In the lab, ScSbMn2O6 (R3) shows an ordered moment of 4.62 μB (for Mn, 4 K, neutron powder diffraction). At the HSE06 level, Ni3TeO6-type ScSbMn2O6 (remark: not the ground state) shows a largest local spin magnetic moment μ_spin of 4.387 μB.

According to r2SCAN with HSE06 band edges, a La atom occupying a Ti lattice site in rhombohedral BaTiO3 (remark: further charges may be stable) has a spectral width of the emission at T = 300 K (e⁻ capture, initial q = 0) of 0.67 eV.

At the HSE06 level, MnIn2Zr2S6 [C2/m] shows a theoretical band gap of 1.0 eV.

At the r2SCAN level, MnNiZn2 [I4/mmm] shows a shortest Mn–Zn distance of 2.61 Å and a shortest Ni–Zn distance of 2.61 Å.